Simulation summary

[GLLB-SC] Li3PS4 (I-42m), (110) in-plane biaxial strain of +1.5%, no out-of-plane cell relaxation: calculated smallest direct gap = 4.889 eV
[r2SCAN] Cu3LuO4 (Pm-3n): largest atomic moment = 0.34 μB, magnetisation = 0.00 T, size of the spin polarisation at Fermi level = 0.0 %, lead of parallel spins over the best other order = -13 meV per magnetic atom
[r2SCAN] epsilon-FeSi(1 1 0) surface: surface energy = 2.08 J/m²
[PBEsol] Zr3WN4 (Pm-3m): energy of formation = -1.43 eV per atom
[PBE+rVV10L] Sn3ZrSe8 (P-3m1), iodine dopant on a selenium site (I_Se) (next to 3 Sn), 1 out of 24 (remark: doubtful: it includes the strain energy of another functional's geometry): substitution energy = -0.47 eV
[WC] Cu3Au-type Rh3Hf: density of states within about 0.2 eV of the Fermi level = 0.894 states/eV per atom, mean Fermi velocity = 4.305 10⁵ m/s
[r2SCAN+U] Fe2O3 (Cm): calculated least direct gap = 1.94 eV [measured: Fe2O3 (corundum, R-3c): smallest direct gap 2.58 eV (photoelectrochemical spectral response)]
[r2SCAN] antifluorite Li2Se (Fm-3m), -1.6% uniaxial strain along [001]: volume = 17.7 Å³ per atom [measured: unstrained Li2Se (Fm-3m): volume 18.05 Å³/atom (diffraction)]
[PET-OMAD-S (machine-learned potential)] CdZnC2O6 (R-3): shear modulus (Hill average) = 43.12 GPa, Young's modulus (Hill average) = 114.9 GPa, highest zone-centre vibration of the computed cell = 1383 cm⁻¹, energy of mixing from CdCO3 and ZnCO3 in the R-3c structure = -0.529 meV/atom, Poisson's ratio (Hill average) = 0.332, longitudinal speed of sound in a polycrystal = 5.981 km/s
[r2SCAN+rVV10 with independent particles and r2SCAN+rVV10's gap] PtNa2I6 (P312): electronic permittivity by independent particles = 6.43, spread of the onset of absorption between polarisations = 0.04 eV
[r2SCAN+rVV10] Cs2As4O7 (Imm2): net moment = 0.00 μB per atom
[r2SCAN] Ni3Tl2S4 (Fmmm): static permittivity = 26.2
[r2SCAN+rVV10] PdLi2Cl4 (C2/m): net moment = 0.00 μB per atom
[revPBE] WSi (Pm-3m): density of states within about 0.2 eV of the Fermi level = 1.116 states/eV per atom, mean Fermi velocity = 4.546 10⁵ m/s
[PBEsol on HSE06 bands with spin–orbit coupling] ordered Cd0.5Zn0.5S (P-4m2), under biaxial strain of +1.2% in the (001) plane: electron mobility at 300 K (mean over directions) = 396.2 cm²/(V s), electron mobility at 300 K (in the strained plane, on average) = 399.8 cm²/(V s), electron mobility at 300 K (normal to the strained plane) = 389.1 cm²/(V s), hole mobility at 300 K (mean over directions) = 36.89 cm²/(V s), hole mobility at 300 K (in the strained plane, on average) = 38.01 cm²/(V s), hole mobility at 300 K (normal to the strained plane) = 34.64 cm²/(V s)
[r2SCAN] PtPd2Li3 (P-62m): volume = 13.7 Å³ per atom